Q: What does PBEsol give for MnNi₄ [Immm, orthorhombic]?
A: The current-weighted carrier mean free path ℓ (300 K) is 5.5 nm and the current spin polarization (majority spin positive) is 14 %.

Q: What does r²SCAN give for ScAl(BO₃)₂ [R3̄, rhombohedral] (600 K)?
A: The phonon thermal conductivity along the a axis is 11 W/(m·K), the b-axis lattice thermal conductivity is 11 W/(m·K) and the c-axis lattice thermal conductivity is 9.1 W/(m·K).

Task: estimate the MACE-MPA-0 (machine-learned potential) result for L1₂-ordered Pd₃Ag (-2.25% (001) biaxial strain).
Answer: lowest zone-center optical phonon frequency (negative if imaginary) 118.2 1/cm

Task: estimate the r2SCAN with HSE06 band edges result for a-Al₂O₃ with a crystalline TaTiN₂ metal gate, interfacial oxygen 4.5 nm⁻² (remark: a learned potential made the glass; doubtful).
Answer: p-type Schottky barrier height 3.24 eV

Q: What does HSE06 give for Tl3NiMn2Cl9 [P-3m1]?
A: The size of the largest magnetic moment inside any manganese atomic sphere is 4.44 Bohr magnetons and the size of the largest magnetic moment inside any nickel atomic sphere is 1.66 Bohr magnetons.

Q: What does r²SCAN give for TiCoAl₂ [P4/mmm, tetragonal]?
A: The average volume per atom is 13.8 Å^3/atom.

Q: What does r²SCAN give for CsPdAlF₆ [Pnma, orthorhombic] (300 K)?
A: The median group velocity of heat-carrying phonons along the direction of lowest thermal conductivity is 1.4 km/s and the median heat-carrier lifetime in the least thermally conductive direction is 1.7 ps.

Task: estimate the r2SCAN+rVV10 result for LiGdBr [P-3m1].
Answer: calculated Eg (freestanding monolayer) 0.00 eV

Task: estimate the r2SCAN+SOC result for p-type carriers in Hf₃GeO₈ [P4̄3m, cubic] (remark: The holes are so heavy that they may hop rather than move in bands, which the calculation assumes).
Answer: thermopower S with 1e+18 carriers/cm³ at 300 K 854 μV/K, thermopower S with 1e+19 carriers/cm³ at 300 K 656 μV/K, thermopower S with 1e+20 carriers/cm³ at 300 K 458 μV/K and thermopower S with 1e+21 carriers/cm³ at 300 K 260 μV/K

Task: estimate the HSE06 result for C₁₆H₆S₆ [C2/c, monoclinic].
Answer: calculated VBM–CBM gap 2.06 eV

Q: What does r²SCAN give for Fe₂IrAl [F4̄3m, cubic]?
A: The spectral reflectance R(λ) at 450 nm is 46 %, the spectral reflectance R(λ) at 550 nm is 60 %, the spectral reflectance R(λ) at 633 nm is 62 % and the spectral reflectance R(λ) at 650 nm is 62 %.

Task: estimate the LDA result for Hf3SnSe7Te [P3m1].
Answer: N(E) within ~0.4 eV of EF 0.228 states/eV per atom

Task: estimate the PBEsol+DMFT at 600 K result for GaCr₅Se₈ [F4̄3m, cubic] (double counting: following, bands: pbesol, kelvin: 600).
Answer: relative DMFT spectral weight of the magnetic ions at the poorer gap edge (taken as 0 for no gap or a gap set by a wide band) 35 %

Task: estimate the HSE06 result for manganese aluminum germanide [I4mm, tetragonal] (remark: doubtful: a missing or small moment may come from starting with too little spin, or none).
Answer: ΔEf 0.32 eV/atom

Q: What does r2SCAN+SOC give for Rb₂Ca₂(SO₄)₃ [P2₁3, cubic]?
A: The valence-band spin-splitting energy is 4 meV and the spin-orbit-induced spin splitting in the conduction band is 0.00 meV.

Task: estimate the r2SCAN+U result for Cs₂Cu₃CoF₁₀ [P1̄, triclinic].
Answer: shortest Cu–F distance 1.86 angstrom, shortest Co–F distance 2.01 angstrom and shortest Cs–F distance 2.89 angstrom

Task: estimate the HSE06 result for sodium manganese phosphate [Cmcm, orthorhombic].
Answer: calculated VBM–CBM gap 5.07 eV
As measured, NaMnPO4 (Pnma) has a band gap of 5.18 eV (powder, UV-vis absorption).

Q: What does PBEsol give for a Zn-on-Co substitution (Zn_Co) (next to 2 Co and 10 Cu) in Co₂PtCu₅ [Cmmm, orthorhombic] (1 in every 8 substituted) (remark: doubtful)?
A: The ΔE_sub is -1.03 eV.

Task: estimate the r2SCAN+rVV10 result for a neutral Te vacancy (V_Te) in La₂InTe [R3̄m, rhombohedral].
Answer: change in total cell magnetization due to one vacancy 0.00 Bohr magnetons

Task: estimate the r²SCAN result for Hf₂CuGe₂ [C2/m, monoclinic].
Answer: unscreened plasma energy of the conduction electrons 3.50 eV, minimum unscreened plasma energy over polarizations 3.14 eV, lowest plasmon energy 17.68 eV, fraction of incident sunlight absorbed by an opaque specimen 48 %, VLT (10 nm film) 24 % and energy width ΔE of the hyperbolic window 0.00 eV

Task: estimate the r²SCAN result for Rb2FeRuO6 [R3m].
Answer: magnetic moment per atom 0.18 μB/atom

Q: What does r2SCAN+SOC give for AuOF [R3̄, rhombohedral] (remark: The holes are so heavy that they may hop rather than move in bands, which the calculation assumes)?
A: The carrier concentration n = p in the undoped material at 900 K is 1e+16 per cm³.

Task: estimate the HSE06+SOC result for electrons as charge carriers in PbTi₃O₇ [P2₁/m, monoclinic].
Answer: maximum power factor per unit relaxation time (PF/τ) at 300 K 12 ×10¹⁰ W/(m K² s), maximum power factor per unit relaxation time (PF/τ) at 600 K 19 ×10¹⁰ W/(m K² s) and maximum power factor per unit relaxation time (PF/τ) at 900 K 23 ×10¹⁰ W/(m K² s)

Q: What does r²SCAN give for a-Zr₃Mo (remark: a learned potential made the glass)?
A: The isochoric specific heat capacity from harmonic phonons at 100 K is 0.198 J/g·K, the isochoric specific heat capacity from harmonic phonons at 150 K is 0.233 J/g·K, the isochoric specific heat capacity from harmonic phonons at 200 K is 0.248 J/g·K, the isochoric specific heat capacity from harmonic phonons at 250 K is 0.256 J/g·K, the isochoric specific heat capacity from harmonic phonons at 300 K is 0.260 J/g·K and the isochoric specific heat capacity from harmonic phonons at 400 K is 0.264 J/g·K.